Computed values

At the N12-SX level, the Au-In compound Au2In (Fd-3m) shows a calculated band gap of 0.0 eV.

At the AM05 level, calcium vanadium chromium fluoride (Ca2VCrF10) (P-1) (6 GPa) (remark: doubtful: the gap is so narrow that the bands may be crossed or inverted) shows a calculated band gap of 0.0 eV.

At the optB86b-vdW level, Mo3S3Br (R-3) shows a volume of 19 Å³ per atom. When it is measured, the volume is 19.46 Å³/atom (diffraction).

According to r2SCAN+rVV10, Y2AgBi4 (P-4m2) has a wavelength (dip in reflectance) of 620 nm and a reflectance (dip in reflectance) of 46 %.

At the DFT (r2SCAN) level, yttrium scandium sulfide (YScS) (P3m1) shows a states at the Fermi level of 0.53 per eV per atom.

At the DFT (r2SCAN) level, potassium lutetium iridium oxide (K3LuIr2O9) (P63/mmc) shows a net moment of 0.0 μB per atom.

At the PET-OMat-S (machine-learned potential) level, LiZr2Mo (P4/mmm) (remark: without LO-TO splitting) shows a top optical phonon of 337 cm⁻¹.

According to r2SCAN+rVV10, amorphous Ta59Nb36Ba5 oxide (remark: a learned potential made the glass) has a density of 6.311 g/cm³, a Young's modulus of 85.047 GPa, a mean coordination of the cations of 5.853, a mean bond length of 2.035 Å and a formation energy of -2.981 eV/atom.

At the r2SCAN+U level, NiInAtO6 (P42nm) shows a volume of 12 Å³ per atom.

At the DFT (r2SCAN) level, the neutral point defect V_{Os} in Re-Os compound ReOs2 (Cmcm) shows a change of the net moment by a vacancy of 0.00 μB.

According to hybrid DFT (HSE06), strontium silver platinum oxide (Sr3AgPtO6) (R-3c) has a calculated band gap of 0.3 eV.

At the hybrid DFT (HSE06) level, the (100) surface of Rh4Zn3Sb (I4/mmm) (6.5 Å film) shows a calculated band gap of 0.0 eV.

At the DFT (r2SCAN) level, Rh3Zn5 (I4/mmm) shows a width of hyperbolic range of 0.00 eV and a mean interband ε2 from 800 to 2500 nm of 28.

According to DFT-PBEsol, Ba4BiTeSBr (I-4m2) has a volume of 39 Å³ per atom.

At the DFT (r2SCAN) level, Ba3Ho2Cu2PtO10 (C2/m) (temperature: 600 K) shows a median free path (heat carriers) of 14 nm, a median speed (heat carriers) of 2.3 km/s and a median lifetime (heat carriers) of 5.3 ps.

At the DFT (r2SCAN) level, Sn5Se7 (C2/m) shows an elastic Debye temperature of 177.7 K.

At the hybrid DFT (HSE06) level, the (001) surface of lutetium zirconium oxide (Lu2ZrO5) (Cmcm) (d_slab = 5.4 Å) shows a calculated smallest direct gap of 4.282 eV.

At the DFT (r2SCAN) level, silver bismuth selenide (Ag7BiSe6) (R3) shows a states at the Fermi level per eV per atom of its element (Ag 4d) of 0.29, a states at the Fermi level per eV per atom of its element (Bi 6s) of 0.18, a states at the Fermi level per eV per atom of its element (Bi 6p) of 0.095 and a states at the Fermi level per eV per atom of its element (Se 4p) of 1.07.

According to PET-OMAD-S (machine-learned potential), the Zr-Rh compound ZrRh3 (Pm-3m) (fixed TiRh3 cell) (remark: without LO-TO splitting) has a top optical phonon of 268 cm⁻¹.

According to DFT (r2SCAN), the La-Mg-Cu compound La3MgCu3 (Cmcm) has a field gradient Vzz (Mg) of 1.74 ×10²¹ V/m², a field gradient's asymmetry (Mg) of 0.35, a quadrupole coupling size (Mg) of 8.38 MHz and a highest NQR line (Mg) of 2.45 MHz.

At the r2SCAN+rVV10 level, CsBeSbTe3 (P21/m) shows an electrons per atom (filled shells, Cs 5p) of 6.0, a band centre from the valence band top (filled shells, Cs 5p) of -8.98 eV, an electrons per atom (filled shells, Sb 5s) of 1.9, a band centre from the valence band top (filled shells, Sb 5s) of -8.38 eV, an electrons per atom (filled shells, Sb 5p) of 2.6 and an electrons per atom (filled shells, Te 5s) of 1.7.

At the DFT (r2SCAN) level, ternary skutterudite Ge3Ir2S3 (R-3) shows an electronic permittivity of 12.0, an ionic permittivity of 4.84, a refractive index of 3.47, a birefringence of 0.024, a reflectance below the gap of 0.305 and an electronic polarisability of 27.2 Å³ per formula unit.

At the DFT (r2SCAN) level, the Sc-Pt-Ga-Al compound Sc2Pt2Ga3Al (Cm) shows a mean Bader charge (Sc) of 1.61 e, a mean Bader charge (Pt) of -2.29 e, a mean Bader charge (Ga) of -0.08 e and a mean Bader charge (Al) of 1.59 e.

At the DFT (r2SCAN) level, Ar interstitial migration in zincblende GaSb (q=0) shows a migration barrier (in all three dimensions) of 1.27 eV.